Task: estimate the PET-OMAD-S (machine-learned potential) result for cubic GaLiSi (space group F-43m, no. 216).
Answer: atomic volume 16.7 Å³ per atom
In experiments on it, the volume is 18.83 Å³/atom (diffraction).

Q: What does DFT-r2SCAN give for orthorhombic RuFeCsAs₂ (space group Pmma, no. 51)?
A: The atomic volume is 24.3 Å³ per atom.

Task: estimate the r²SCAN+rVV10 result for face-centered cubic palladium.
Answer: atomic volume 14.8 Å³ per atom
Experiment gives it a volume of 14.71 Å³/atom (diffraction).

Q: What does DFT-HSE06 give for rhombohedral TlAsO₃ (space group R-3, no. 148)?
A: The atomic volume is 18.3 Å³ per atom.

Q: What does DFT-r2SCAN give for tetragonal PbZrAs₂O₈ (space group I-4, no. 82)?
A: The atomic volume is 11.9 Å³ per atom.

Q: What does DFT-r2SCAN give for γ-manganese sulfide (space group P6₃mc, no. 186)?
A: The atomic volume is 21.4 Å³ per atom.
In the lab, MnS (F-43m) shows a volume of 21.95 Å³/atom (diffraction).

Task: estimate the DFT-r2SCAN result for tetragonal Fe₂O₅P (space group I4₁md, no. 109).
Answer: atomic volume 11.2 Å³ per atom
In the lab, Fe2O5P (I41/amd) shows a volume of 11.13 Å³/atom (17 K, diffraction).

Task: estimate the DFT-r2SCAN result for rhombohedral Cd₃Hg₃Sb₄Se₁₂ (space group R3, no. 146).
Answer: atomic volume 33.0 Å³ per atom

Q: What does DFT-PBEsol give for beta-molybdenum monoboride?
A: The atomic volume is 10.2 Å³ per atom.
Experiment gives MoB (I41/amd) a volume of 10.23 Å³/atom (diffraction).

Q: What does DFT (LDA) give for rhombohedral NbScCa₂O₆ (space group R3, no. 146)?
A: The atomic volume is 11.9 Å³ per atom.

Task: estimate the DFT-r2SCAN result for rock salt calcium telluride (at 1 GPa).
Answer: atomic volume 31.8 Å³ per atom
In experiments on CaTe (Fm-3m) at ambient pressure, the volume is 31.93 Å³/atom (diffraction).

Task: estimate the r²SCAN+D3 result for rhombohedral SbF₃ (antimony trifluoride) (space group R3m, no. 160).
Answer: atomic volume 16.3 Å³ per atom
As measured, SbF3 (Ama2) has a volume of 16.76 Å³/atom (diffraction).

Q: What does DFT-r2SCAN give for monoclinic MnAs₂ (space group C2/m, no. 12)?
A: The atomic volume is 17.0 Å³ per atom.

Task: estimate the MACE-MPA-0 (machine-learned potential) result for rhombohedral HgZnSTe (space group R3m, no. 160).
Answer: atomic volume 28.3 Å³ per atom

Q: What does r²SCAN+rVV10 give for hexagonal HgBa₂O₃ (space group P-6m2, no. 187)?
A: The atomic volume is 22.1 Å³ per atom.

Task: estimate the PBE+U result for orthorhombic VLiPO₄ (space group Cmcm, no. 63).
Answer: atomic volume 10.5 Å³ per atom

Task: estimate the r²SCAN+rVV10 result for tetragonal AlGaF₄ (space group P4/mmm, no. 123).
Answer: atomic volume 13.2 Å³ per atom

Task: estimate the r²SCAN+U result for hexagonal FeBeLaO₄ (space group P6₃, no. 173).
Answer: atomic volume 12.7 Å³ per atom

Task: estimate the r²SCAN+rVV10 result for monoclinic MgZnO₄H₄ (space group P2/m, no. 10).
Answer: atomic volume 7.8 Å³ per atom

Q: What does DFT-r2SCAN give for tetragonal RuLaC (space group P4/nmm, no. 129)?
A: The atomic volume is 19.7 Å³ per atom.

Task: estimate the DFT-r2SCAN result for hexagonal LiFeAs (lithium iron arsenide) (space group P6₃mc, no. 186).
Answer: atomic volume 15.6 Å³ per atom
In the lab, LiFeAs (P4/nmm) shows a volume of 14.94 Å³/atom (100 K, diffraction).

Task: estimate the DFT-HSE06 result for KLi2Sb (space group Pmmn).
Answer: atomic volume 27.5 Å³ per atom

Task: estimate the Stillinger-Weber (force field) result for zinc blende ZnS.
Answer: atomic volume 19.7 Å³ per atom
In the lab, ZnS (F-43m) shows a volume of 20.51 Å³/atom (diffraction).

Q: What does DFT-r2SCAN give for tetragonal InZnLiP₂ (space group P-4m2, no. 115)?
A: The atomic volume is 19.6 Å³ per atom.